YAlN2 (P3m1), -2% biaxial strain in the (0001) plane by rSCAN → direction-averaged hole mass m_h (harmonic mean) 1.246 m₀
rock-salt SrTe (Fm-3m), at 1 GPa by PBEsol → direction-averaged hole mass m_h (harmonic mean) 0.323 m₀, shear modulus (VRH average) 23.20 GPa, aggregate Young's modulus Y (VRH) 58.37 GPa, elastic constant C11 98.46 GPa, elastic constant C12 11.12 GPa
In2ScYN4 (I-4m2) by r²SCAN+rVV10 (remark: doubtful) → direction-averaged hole mass m_h (harmonic mean) 0.816 m₀
ordered K0.75Li1.25S (P-43m) by PBEsol (remark: doubtful) → direction-averaged hole mass m_h (harmonic mean) 4.740 m₀
brucite MgH2O2 by r²SCAN+D3(BJ) → direction-averaged hole mass m_h (harmonic mean) 1.326 m₀
rutile SnO2 (P42/mnm) by PBEsol → direction-averaged hole mass m_h (harmonic mean) 1.390 m₀, shear modulus (VRH average) 87.13 GPa, aggregate Young's modulus Y (VRH) 226.8 GPa, elastic constant C11 228.1 GPa, elastic constant C12 161.6 GPa, elastic constant C13 142.6 GPa [measured: shear modulus 101.7 GPa, Young's modulus 263 GPa (298 K), C11 261.7 GPa (single crystal), C12 177.2 GPa (cassiterite (rutile structure), 298 K), C13 155.5 GPa (single crystal)]
ZnSiN2 (R3m), -0.75% biaxial strain in the (0001) plane by PBEsol+D3(BJ) → direction-averaged hole mass m_h (harmonic mean) 0.596 m₀
BeSO4 (I-4), -1.2% biaxial strain in the (001) plane by PBEsol (remark: doubtful) → direction-averaged hole mass m_h (harmonic mean) 4.240 m₀
GaIn2N3 (P-3m1) by LDA (remark: doubtful: the gap is so narrow that the bands may be inverted) → direction-averaged hole mass m_h (harmonic mean) 0.602 m₀
HfZrSn2S6Se2 (P3m1), 1 + 1 superlattice by vdW-DF-cx → direction-averaged hole mass m_h (harmonic mean) 0.302 m₀
ordered Sn0.125Ge0.875S (Cm) by r²SCAN+rVV10 → direction-averaged hole mass m_h (harmonic mean) 1.149 m₀
ordered Ge0.0625Si0.9375 (Amm2), +0.5% biaxial strain in the (010) plane by revTPSS → direction-averaged hole mass m_h (harmonic mean) 0.226 m₀
AlInSc5N7 (Cm), -2.4% biaxial strain in the (001) plane, other dimensions held by r2SCAN → direction-averaged hole mass m_h (harmonic mean) 0.575 m₀, average in-plane normal stress (+ tensile, − compressive) -14.17 GPa
AlBNP (P3m1), -0.5% uniaxial strain along [11-20] by PBEsol → direction-averaged hole mass m_h (harmonic mean) 0.393 m₀, shear modulus (VRH average) 115.5 GPa, aggregate Young's modulus Y (VRH) 283.5 GPa, strain energy per atom 0.315 meV per atom, uniaxial stress (+ tensile, − compressive) -1.738 GPa
MgSiO3 (C2/m) by r²SCAN+D3(BJ) → direction-averaged hole mass m_h (harmonic mean) 2.708 m₀
cubic BAs, -1.5% biaxial strain in the (001) plane by PBE+D3(BJ) → direction-averaged hole mass m_h (harmonic mean) 0.234 m₀, strain energy per atom 6.091 meV per atom, average in-plane normal stress (+ tensile, − compressive) -4.898 GPa
rock-salt CaS (Fm-3m), +2% uniaxial strain along [001], other dimensions held by r²SCAN+rVV10 → direction-averaged hole mass m_h (harmonic mean) 0.522 m₀, strain energy per atom 3.918 meV per atom, uniaxial stress (+ tensile, − compressive) 2.544 GPa
vacancy-ordered double perovskite SnCs2Cl6 (Fm-3m), -0.5% biaxial strain in the (001) plane by AM05 (remark: doubtful) → direction-averaged hole mass m_h (harmonic mean) 2.053 m₀
3C-SiC (F-43m), -1% uniaxial strain along [001] by TPSS → direction-averaged hole mass m_h (harmonic mean) 0.505 m₀ [measured: unstrained SiC (3C, F-43m): hole mass 0.45 m_e]
Zn2MgS3 (P3m1) by r²SCAN+D3(BJ) → direction-averaged hole mass m_h (harmonic mean) 0.490 m₀
ordered Sc0.5In0.5N (P4/mmm) by LDA (remark: doubtful) → direction-averaged hole mass m_h (harmonic mean) 0.497 m₀
2H-SnS2 (P-3m1), +1% biaxial strain in the (0001) plane, other dimensions held by PBE+D3 (remark: doubtful) → direction-averaged hole mass m_h (harmonic mean) 0.568 m₀
NbKCl6 (F-43m) by optB88-vdW (remark: doubtful) → direction-averaged hole mass m_h (harmonic mean) 1.553 m₀
ScGaIn4N6 (Cm), on the lattice of In4GaAlN6 by PBEsol → direction-averaged hole mass m_h (harmonic mean) 0.445 m₀